Calculated properties

the Ba-Au-Sn compound Ba2Au3Sn6 (space group #189) was studied in DFT (r2SCAN), where its density of states at the Fermi energy equals 0.33 per eV per atom. C30H32Cl2Cu2N6O2S2 (space group #12) was studied in r2SCAN+rVV10, where its electric field gradient Vzz at Cu equals 6.97 ×10²¹ V/m², its asymmetry parameter η of the Cu EFG tensor equals 0.76, its modulus of the copper nuclear quadrupole coupling e²Qq/h equals 37.1 MHz, its highest Cu NQR frequency equals 20.3 MHz, its electric field gradient Vzz at O equals 16.1 ×10²¹ V/m² and its asymmetry parameter η of the O EFG tensor equals 0.34. Within DFT (r2SCAN), the Zr-Ta-Mn compound ZrTaMn2 (space group #123) is found to have a formation enthalpy of 0.0 eV/atom. A Co dopant on an Y site in YAM (yttrium aluminium monoclinic) (4e site at (0.28, 0.09, 0.81), most favorable growth conditions for the defect) was studied in r2SCAN with HSE06 band edges, where its formation energy (EF = Eg/2) equals 1.61 eV. Al2SeS (space group #65) (superlattice with 3/3 periodicity) was studied in hybrid DFT (HSE06), where its density equals 3.683 g/cm3, its average nearest-neighbor distance ⟨dNN⟩ equals 2.398 Å, its cell parameter a equals 5.303 Å, its length of lattice vector b equals 10.63 Å, its lattice parameter c equals 15.84 Å and its mean bond length at the S site for 5-fold coordination equals 2.566 Å. LiNi6Si6 (space group P6/mmm) was studied in DFT (r2SCAN), where its V/N equals 12 Å³/atom. As measured, it has a volume of 12.03 Å³/atom (diffraction). Within DFT (r2SCAN), B2 strontium monoxide (remark: without LO-TO splitting) is found to have an ω_max(Γ) of 127 1/cm. Experiment gives SrO (Fm-3m) a highest zone-centre phonon of 227 cm⁻¹ (infrared dielectric response). Within PBEsol+DMFT, the Hf-Co-Zn compound Hf2Co3Zn (space group #164) is found to have a highest long-lived on-site d-electron moment in the paramagnetic (PM) phase of 0.411 μB, a maximum instantaneous local moment of a d shell of 1.456 μB and a quasiparticle mass enhancement of 1.581. Within r2SCAN+rVV10, barium lanthanum chloride (BaLaCl5) (space group #15) is found to have a bulk modulus divided by modulus of rigidity of 2.60, a longitudinal speed of sound of 3.96 km s⁻¹, a transverse elastic wave velocity vt of 2.00 km s⁻¹, an average acoustic velocity of 2.24 km s⁻¹, a Debye characteristic temperature of 222 K and a minimum phonon thermal conductivity of 0.49 W m⁻¹ K⁻¹. tungsten diphosphide (space group #12) ((100) biaxial strain, ε = +3%) was studied in DFT (r2SCAN), where its lowest optical phonon frequency at Γ (imaginary shown as negative) equals 118.4 1/cm. Pb5Te4S (space group #166) was studied in r2SCAN with spin–orbit coupling, where its spin splitting of the valence band equals 0.00 meV, its coefficient α of the SOC-induced valence-band spin splitting equals 0.00 eV Å, its SOC-induced conduction-band spin splitting equals 0.00 meV and its coefficient α of the linear-in-k spin splitting in the conduction band equals 0.00 eV Å. Within r2SCAN+U, YbMnF7 (space group P21) is found to have a valence band edge splitting ΔEv between spin channels of 0.91 eV and an absolute difference between majority- and minority-spin CBM energies of 2.07 eV. silver magnesium aluminum sulfide (AgMg2AlS4) (space group #121) was studied in DFT (r2SCAN), where its electron effective mass equals 0.27 m_0. Within r2SCAN+rVV10, BiOI(001) with a SrSnO3(010) overlayer is found to have a work of separation (WoS) of 0.379 J m⁻², a shortest interatomic distance across the interface of 3.28 Å and an interface dipole potential step ΔV of 0.990 eV. the Ti-Ta-Au compound TiTa2Au (space group #99) was studied in DFT (r2SCAN), where its mean Bader charge on titanium atoms equals 1.17 e, its mean Bader charge on tantalum atoms equals 0.15 e and its mean Bader charge on gold atoms equals -1.46 e. yttrium ruthenium oxide (YRuO3) (space group #62) ((010) biaxial strain, ε = +1.6%) was studied in DFT-PBEsol, where its V/N equals 11 Å³/atom. An Al dopant on a Ti site in barium platinum titanium oxide (Ba4PtTi2O10) (space group #64) was studied in hybrid DFT (HSE06) (remark: further charges may be stable), where its charge-state transition level (+1/-1) referenced to the VBM equals 0.57 eV and its charge-state transition level (+1/-1) under the CBM equals 3.13 eV. Within DFT (r2SCAN), beta-dizinc pyrophosphate (space group #12) is found to have a density of 4.28 g/cm3, an energy above the lowest-energy combination of other phases of 10 meV per atom and a cohesive energy of 4.87 eV/atom. Experiment gives Zn2P2O7 (α, C2/c) a density of 4.13 g/cm³ (single crystal, X-ray density, X-ray diffraction). A (010) slab of magnesium tantalum sulfide (MgTa2S4) (space group #44) (Mg termination above 2 S) was studied in DFT (r2SCAN), where its E_vac − EF equals 4.1 eV. Within DFT (r2SCAN), CaAg6O8 (space group Fm-3m) is found to have an Ag 4d electron count per atom (filled states) of 9.3, an occupied Ag 4d band center relative to the Fermi level of -4.43 eV, an O 2p electron count per atom (filled states) of 5.0 and an occupied O 2p band center relative to the Fermi level of -3.71 eV. Within r2SCAN with HSE06 band edges, Zn vacancy in MgZn3Se4 (space group I-42m) (site 4d at 0 0.5 0.25) (remark: further charges may be stable) is found to have a charge-state transition level (-1/-2) referenced to the VBM of 1.31 eV and a charge-state transition level (-1/-2) under the CBM of 1.36 eV. Within HSE06 with spin–orbit coupling, holes in CuAlTeS (space group #9) is found to have a Seebeck coefficient at 900 K and a carrier concentration of 1e+18 cm⁻³ of 703 uV/K, a Seebeck coefficient at 900 K and a carrier concentration of 1e+19 cm⁻³ of 506 uV/K, a Seebeck coefficient at 900 K and a carrier concentration of 1e+20 cm⁻³ of 319 uV/K and a Seebeck coefficient at 900 K and a carrier concentration of 1e+21 cm⁻³ of 168 uV/K. Within DFT (r2SCAN), Zr3BS2 (space group #12) is found to have a reflectivity (450 nm) of 39 %, a reflectivity (550 nm) of 40 %, a reflectivity (633 nm) of 42 % and a reflectivity (650 nm) of 43 %. Within r2SCAN with HSE06 band edges, a H interstitial in lutetium orthoniobate (space group #13) (defect formation energy minimized over growth conditions) is found to have a formation energy (EF = Eg/2) of 0.69 eV.